DFT results

ScNbNi2Sn2 in R3m | DFT-r2SCAN | ρ: 7.48 g/cm^3 | cohesive energy Ec: 4.96 eV atom⁻¹
RbKNaAs in F-43m | DFT-r2SCAN | ρ: 3.09 g/cm^3 | energy above the convex hull of competing phases: 46 meV/atom | cohesive energy Ec: 1.83 eV atom⁻¹
Sr3WN4 in P-421c | DFT-PBE | ρ: 5.88 g/cm^3 | energy above the convex hull of competing phases: 69 meV/atom | cohesive energy Ec: 5.13 eV atom⁻¹
Hf2Ge2SbTe in P4mm | DFT-r2SCAN | ρ: 9.90 g/cm^3 | energy above the convex hull of competing phases: 29 meV/atom | cohesive energy Ec: 4.83 eV atom⁻¹ | total DOS at the Fermi energy: 0.31 per eV per atom
half-Heusler HoPtBi | DFT-PBEsol (remark: not the ground state) | ρ: 12.77 g/cm^3 | average nearest-neighbor distance ⟨dNN⟩: 2.886 Å | lattice parameter a: 6.664 Å | Ho-site bond length averaged over the 4 nearest neighbours: 2.886 Å; vs measured: a = 6.632 Å (powder X-ray diffraction)
hexagonal MnNiGe | r2SCAN+rVV10 | ρ: 8.03 g/cm^3 | cohesive energy Ec: 4.46 eV atom⁻¹ | total DOS at the Fermi energy: 0.47 per eV per atom
Cd(OH)F·2H2O in Cm | r2SCAN+D4 | ρ: 3.29 g/cm^3 | energy above the convex hull of competing phases: 53 meV/atom
YZnGe in P-62m | DFT-PBE | ρ: 6.20 g/cm^3 | cohesive energy Ec: 3.59 eV atom⁻¹ | total DOS at the Fermi energy: 0.64 per eV per atom
HfNi2Be3 in Cmmm, nonmagnetic calculation | DFT-r2SCAN | ρ: 8.25 g/cm^3 | cohesive energy Ec: 4.92 eV atom⁻¹ | total DOS at the Fermi energy: 0.51 per eV per atom
ScTiFe3Ge in P63mc | DFT-r2SCAN | ρ: 6.50 g/cm^3 | cohesive energy Ec: 4.80 eV atom⁻¹ | total DOS at the Fermi energy: 0.616 per eV per atom
MgAg3PS in F-43m | r2SCAN+rVV10 | ρ: 6.36 g/cm^3 | energy above the convex hull of competing phases: 314 meV/atom | cohesive energy Ec: 3.25 eV atom⁻¹
K2LiScH6 in Fm-3m | DFT-r2SCAN | ρ: 1.62 g/cm^3 | energy above the convex hull of competing phases: 58 meV/atom | cohesive energy Ec: 2.52 eV atom⁻¹
Be2FeN2 in P-3m1 | DFT-r2SCAN | ρ: 4.47 g/cm^3 | energy above the convex hull of competing phases: 161 meV/atom | cohesive energy Ec: 5.06 eV atom⁻¹ | total DOS at the Fermi energy: 0.24 per eV per atom
yttrium(III) selenide in Cmmm | r2SCAN+rVV10 | ρ: 4.90 g/cm^3 | cohesive energy Ec: 5.35 eV atom⁻¹ | total DOS at the Fermi energy: 0.123 per eV per atom; vs measured: Y2Se3 (Fddd): density 5.13 g/cm³
CsTl4BrF4 in R-3m | r2SCAN+rVV10 | ρ: 7.55 g/cm^3 | energy above the convex hull of competing phases: 73 meV/atom | cohesive energy Ec: 3.37 eV atom⁻¹
Li3CoFeO5 in P21 | r2SCAN+U | ρ: 3.32 g/cm^3 | energy above the convex hull of competing phases: 92 meV/atom
CaAl2Se4 in Cccm | DFT-r2SCAN | ρ: 3.83 g/cm^3 | cohesive energy Ec: 4.17 eV atom⁻¹
potassium nickel trichloride in P63/mmc | r2SCAN+rVV10 | ρ: 2.94 g/cm^3 | energy above the convex hull of competing phases: -12 meV/atom | cohesive energy Ec: 3.56 eV atom⁻¹
Cs5AcTe8 in I-4 | r2SCAN+rVV10 | ρ: 4.73 g/cm^3 | energy above the convex hull of competing phases: 63 meV/atom | cohesive energy Ec: 3.09 eV atom⁻¹
KCu3Cd(CN)6 in P312 | DFT-r2SCAN | ρ: 2.60 g/cm^3 | energy above the convex hull of competing phases: 246 meV/atom | cohesive energy Ec: 5.03 eV atom⁻¹
Nd2(O2)3 in R-3c | DFT-r2SCAN | ρ: 6.13 g/cm^3
Mo4PtB4 in P-4m2 | DFT-PBE | ρ: 10.40 g/cm^3 | energy above the convex hull of competing phases: 42 meV/atom | cohesive energy Ec: 6.64 eV atom⁻¹ | total DOS at the Fermi energy: 0.39 per eV per atom
La2GeBr2 in P-3m1 | DFT-PBE | ρ: 4.60 g/cm^3 | cohesive energy Ec: 4.53 eV atom⁻¹
Na2Cu2ZnTe3 in P63mc | DFT-r2SCAN | ρ: 5.14 g/cm^3 | energy above the convex hull of competing phases: 35 meV/atom | cohesive energy Ec: 2.85 eV atom⁻¹
FLiBe in Fd-3m | r2SCAN+rVV10 | ρ: 2.89 g/cm^3 | energy above the convex hull of competing phases: 0 meV/atom | cohesive energy Ec: 4.86 eV atom⁻¹
mercury tungstate in C2/c | DFT-r2SCAN | ρ: 9.08 g/cm^3 | energy above the convex hull of competing phases: -29 meV/atom | cohesive energy Ec: 5.00 eV atom⁻¹; vs measured: density 9.212 g/cm³ (monoclinic)
LaFeRuGe2 in I-4m2 | DFT-r2SCAN | ρ: 7.94 g/cm^3 | cohesive energy Ec: 5.09 eV atom⁻¹ | total DOS at the Fermi energy: 0.498 per eV per atom
V2RuOs in Fm-3m, nonmagnetic calculation | DFT-r2SCAN | ρ: 12.15 g/cm^3 | cohesive energy Ec: 6.24 eV atom⁻¹ | total DOS at the Fermi energy: 1.38 per eV per atom
rock-salt sodium fluoride in Fm-3m | DFT-PBEsol | ρ: 2.813 g/cm^3 | average nearest-neighbor distance ⟨dNN⟩: 2.314 Å | lattice parameter a: 4.628 Å | Na-site bond length averaged over the 6 nearest neighbours: 2.314 Å; vs measured: density 2.78 g/cm³ (villiaumite), a = 4.634 Å (300 K, synchrotron powder XRD)
Mg2Rh2AgCd in P-3m1 | DFT-PBE | ρ: 7.97 g/cm^3 | energy above the convex hull of competing phases: 1 meV/atom | cohesive energy Ec: 3.27 eV atom⁻¹ | total DOS at the Fermi energy: 0.19 per eV per atom
Si3(BO3)N3 in P63/m | DFT-r2SCAN | ρ: 2.79 g/cm^3 | energy above the convex hull of competing phases: 134 meV/atom | cohesive energy Ec: 6.27 eV atom⁻¹
Na3TbCl6 in P-3c1 | r2SCAN+rVV10 | ρ: 2.89 g/cm^3 | energy above the convex hull of competing phases: 15 meV/atom